fluorite-type NiSi<sub>2</sub> by DFT (r2SCAN) => volume per atom 13 Å³ per atom; vs experiment: volume 13.17 Å³/atom (diffraction)